According to LDA, PbCdTe2 (space group R-3m) has a mean atomic volume of 29 Å3/atom.
At the r²SCAN+U level, MnCa2GeO6 (space group P21/c) (at 300 K) shows a κL along a in a single 100 nm grain of 5.2 W m-1 K-1, a κL along b in a single 100 nm grain of 5.2 W m-1 K-1 and a lattice contribution to the thermal conductivity along c within one grain of size 100 nm of 5.5 W m-1 K-1.
At the PBEsol+DMFT level, LaRhNiP2 (space group Cmme) shows a largest long-lived d-shell local moment in the paramagnetic state of 0.125 Bohr magnetons and a largest instantaneous d-shell magnetic moment of 1.233 Bohr magnetons.
According to r²SCAN+rVV10, C4H16Cl4CuN6 (space group C2/c) has a mean atomic volume of 10 Å3/atom. When it is measured, the volume is 11.14 Å³/atom (293 K, diffraction).
At the r²SCAN+rVV10 level, RhCaSrSi (space group R3m) shows an unscreened Drude plasma frequency ħω_p of 4.33 eV, a smallest principal value of unscreened ħω_p of 2.20 eV, an energy of the lowest-lying plasmon of 11.33 eV, a Q_LSP (−ε′/ε″) at 633 nm of 0.99, a solar absorptance at zero transmittance of 40 % and a luminous transmittance T_lum for a 10 nm thin film of 55 %.
At the r²SCAN level, beryllium silicon nitride (BeSiN2) (space group P3m1) shows a K0 of 276 GPa.
At the r²SCAN level, SnCs2F4 (space group Cmcm) shows a total magnetic moment per atom of 0.0 Bohr magnetons per atom.
According to r²SCAN, the Pb_Tl defect in TlPd2Se3 (space group P-3m1) (1 in 6) has a substitution energy of 0.3 eV.
According to r²SCAN+rVV10, the (001) facet of InHg2AgTe4 (space group I-42m) has a surface IP of 5.3 eV.
According to PBEsol, PtNiFeV (space group P4/mmm) (2 + 2 superlattice) (remark: doubtful) has a formation energy from the elements of -0.3 eV/atom.
At the r²SCAN+rVV10 level, C3H3NOS2 (space group P21/c) shows a C 2p PDOS per atom integrated over occupied states of 2.3, a centre of gravity of the occupied C 2p states with respect to the top of the valence band of -5.81 eV, a H 1s PDOS per atom integrated over occupied states of 0.6, a centre of gravity of the occupied H 1s states with respect to the top of the valence band of -6.68 eV, an O 2p PDOS per atom integrated over occupied states of 4.6 and a centre of gravity of the occupied O 2p states with respect to the top of the valence band of -3.96 eV.
At the r²SCAN+rVV10 level, C6H9N15O4 (space group P-1) shows a ⟨V_Bader⟩(C) of 6.1 Å3, a ⟨V_Bader⟩(H) of 2.7 Å3, a ⟨V_Bader⟩(O) of 15.4 Å3 and a ⟨V_Bader⟩(N) of 12.5 Å3.
According to SevenNet-l3i5 (machine-learned potential), SnHgCl6 (space group R-3) has a lowest q = 0 optical phonon frequency ν_opt (minus sign if imaginary) of 45.30 cm^-1.
According to r²SCAN+rVV10, Mg2AsI (space group R-3m) has an n-type DOS effective mass of 0.60 m_0, an electron effective density of states (Nc) at 300 K of 1.2e+19 cm^-3, a CB1–CB2 separation of 1.68 eV, a hole eff. mass of 0.68 m_0, a m*_DOS,h of 2.1 m_0 and a valence band effective density of states Nv at 300 K of 7.6e+19 cm^-3.
At the r²SCAN level, Ni3Ta2Se8 (space group Pbam) shows a B/G of 1.29, a speed of longitudinal sound waves of 3.08 km s⁻¹, a speed of sound (transverse waves) of 1.90 km s⁻¹, an average sound velocity of 2.09 km s⁻¹, a Debye temperature θD of 224 K and a lower limit of lattice thermal conductivity of 0.49 W m-1 K-1.
According to r²SCAN, melilite-type Be2Sm2GeO7 has an electron Fröhlich parameter αe of 2.00, an e⁻ polaron binding energy of 139 meV, a polaron-renormalized electron effective mass of 0.76 m_0 and a ⟨ħω_LO⟩ of 68 meV.